Mn2ZrGe2, film, in (100) orientation,, about 8 Å thick (on the ordered crystal's own axes), with Fe for the outermost Mn / PBEsol+DMFT / electronic heat capacity coefficient γ 57.05 mJ/(mol K²)
PtRuAl2 (Fm-3m, cubic) / PBEsol+DMFT / electronic heat capacity coefficient γ 2.628 mJ/(mol K²)
NaCl-type NdTe / r2SCAN+rVV10 (remark: 4f levels left out) / energy above hull 0.0 meV/atom / states at Fermi level 0.55 per eV per atom / unenhanced Sommerfeld coefficient 2.58 mJ/(mol K²) / density 7.13 g/cm³ / formation energy with spin-orbit coupling -1.673 eV/atom [measured: density 7.4 g/cm³ (cubic, theoretical density), formation enthalpy -72 kcal/mol (298 K)]
Cr3Si (Fm-3m, cubic), -1.6% uniaxial strain along [001] / PBEsol+DMFT / electronic heat capacity coefficient γ 16.048 mJ/(mol K²)
amorphous Si59B31Ti10 oxide / r2SCAN+rVV10 (remark: a learned potential made the glass; the cells have voids) / vibrational entropy at 300 K 1.74 k_B per atom / zero-point energy 109 meV/atom
PtSn (Pnma) / r2SCAN meta-GGA / energy above hull 77 meV/atom / cohesive energy 5.00 eV/atom / states at Fermi level 0.22 per eV per atom / unenhanced Sommerfeld coefficient 1.04 mJ/(mol K²) / density 13.31 g/cm³ / formation energy with spin-orbit coupling -0.488 eV/atom [measured: PtSn (niggliite, nickeline group, P63/mmc): density 13.18 g/cm³; PtSn (P63/mmc): formation enthalpy -0.607 eV per atom (at 298 K, by direct calorimetry)]
MnFe3Al6 (Amm2, orthorhombic) / PBEsol+DMFT / electronic heat capacity coefficient γ 63.11 mJ/(mol K²)
Ga4As3N (P-43m, cubic) / r2SCAN meta-GGA / vibrational entropy (50 K) 21.6 J/(mol K) / vibrational entropy (100 K) 72.8 J/(mol K) / vibrational entropy (200 K) 164.8 J/(mol K) / vibrational entropy (298 K) 232.8 J/(mol K) / vibrational entropy (600 K) 364.8 J/(mol K) / vibrational entropy (1000 K) 464.8 J/(mol K)
Co2C (Pnnm, orthorhombic), (110) surface, 9.1 Å film / PBEsol+DMFT / electronic heat capacity coefficient γ 22.221 mJ/(mol K²)
Tb3Co2Ge3 (Cmcm) / r2SCAN meta-GGA / energy above hull 13 meV/atom / states at Fermi level 0.32 per eV per atom / unenhanced Sommerfeld coefficient 6.08 mJ/(mol K²) / density 8.79 g/cm³ / net moment without 4f moments 0.00 μB per formula unit
Zr2CuAu3Al2 (P3m1, trigonal) / r2SCAN meta-GGA / energy above hull 24 meV/atom / cohesive energy 4.64 eV/atom / states at Fermi level 0.50 per eV per atom / unenhanced Sommerfeld coefficient 9.52 mJ/(mol K²) / density 10.44 g/cm³ / formation energy with spin-orbit coupling -0.587 eV/atom
KPu2F6 (I4/mmm, tetragonal) / r2SCAN meta-GGA / energy above hull 8 meV/atom / cohesive energy 5.17 eV/atom / states at Fermi level 0.69 per eV per atom / unenhanced Sommerfeld coefficient 14.76 mJ/(mol K²) / density 7.03 g/cm³ / formation energy with spin-orbit coupling -3.712 eV/atom
La2ZnNiO6 (R-3, rhombohedral) / r2SCAN+U / vibrational entropy (50 K) 15 J/(mol K) / vibrational entropy (100 K) 56 J/(mol K) / vibrational entropy (200 K) 144 J/(mol K) / vibrational entropy (298 K) 217 J/(mol K) / vibrational entropy (600 K) 371 J/(mol K) / vibrational entropy (1000 K) 494 J/(mol K)
Mo2Ni3Ir4 (C2/m, monoclinic) / r2SCAN meta-GGA / energy above hull 67 meV/atom / cohesive energy 6.14 eV/atom / states at Fermi level 0.97 per eV per atom / unenhanced Sommerfeld coefficient 20.61 mJ/(mol K²) / density 15.78 g/cm³ / formation energy with spin-orbit coupling -0.180 eV/atom
CaPt4Bi12 (Im-3, cubic) / r2SCAN+rVV10 / energy above hull 61 meV/atom / cohesive energy 3.61 eV/atom / states at Fermi level 0.51 per eV per atom / unenhanced Sommerfeld coefficient 20.4 mJ/(mol K²) / density 11.35 g/cm³ / formation energy with spin-orbit coupling -0.174 eV/atom
Mn2Fe4GeSi (R-3m, rhombohedral) / r2SCAN meta-GGA / energy above hull 110 meV/atom / cohesive energy 4.29 eV/atom / states at Fermi level 0.53 per eV per atom / unenhanced Sommerfeld coefficient 10.00 mJ/(mol K²) / density 7.73 g/cm³
SnSi5 (P2/m) / PET-OMAD-S (machine-learned potential) / lowest optical phonon at the zone centre (negative if imaginary) 51.14 cm⁻¹ / mean linear thermal expansion coefficient at 300 K 2.225 10⁻⁶/K / mean Grüneisen parameter at 300 K 0.325 / heat capacity at constant pressure at 300 K 125.94 J/(mol K) / entropy at 298.15 K 147.84 J/(mol K)
NaAuScTe3 (Cmcm, orthorhombic) / r2SCAN+rVV10 / energy above hull 99 meV/atom / cohesive energy 3.65 eV/atom / states at Fermi level 0.39 per eV per atom / unenhanced Sommerfeld coefficient 5.46 mJ/(mol K²) / density 6.58 g/cm³ / formation energy with spin-orbit coupling -0.869 eV/atom
Ni2Te (Cmcm, orthorhombic) / PBEsol+DMFT / electronic heat capacity coefficient γ 10.461 mJ/(mol K²)
Ba2Ga3Sn (Pmm2, orthorhombic) / r2SCAN meta-GGA / energy above hull 8 meV/atom / cohesive energy 3.28 eV/atom / states at Fermi level 0.41 per eV per atom / unenhanced Sommerfeld coefficient 5.82 mJ/(mol K²) / density 5.49 g/cm³ / formation energy with spin-orbit coupling -0.642 eV/atom
YPdZn4 (Cmcm) / r2SCAN meta-GGA / energy above hull 105 meV/atom / cohesive energy 2.75 eV/atom / states at Fermi level 0.46 per eV per atom / unenhanced Sommerfeld coefficient 6.54 mJ/(mol K²) / density 7.30 g/cm³
Cs2LiScI6 (P-3m1, trigonal) / r2SCAN+rVV10 / vibrational entropy (50 K) 139 J/(mol K) / vibrational entropy (100 K) 269 J/(mol K) / vibrational entropy (200 K) 425 J/(mol K) / vibrational entropy (298 K) 521 J/(mol K) / vibrational entropy (600 K) 693 J/(mol K) / vibrational entropy (1000 K) 820 J/(mol K)
ZrPdAs (Pmmn, orthorhombic) / r2SCAN meta-GGA / energy above hull 37 meV/atom / cohesive energy 5.21 eV/atom / states at Fermi level 0.37 per eV per atom / unenhanced Sommerfeld coefficient 2.64 mJ/(mol K²) / density 8.75 g/cm³
Mg4CuAg3Sb4 (P-43m, cubic) / PET-OMAD-S (machine-learned potential) / mean linear thermal expansion coefficient at 300 K 20.20 10⁻⁶/K / mean Grüneisen parameter at 300 K 2.084 / heat capacity at constant pressure at 300 K 298.3 J/(mol K) / entropy at 298.15 K 466.9 J/(mol K)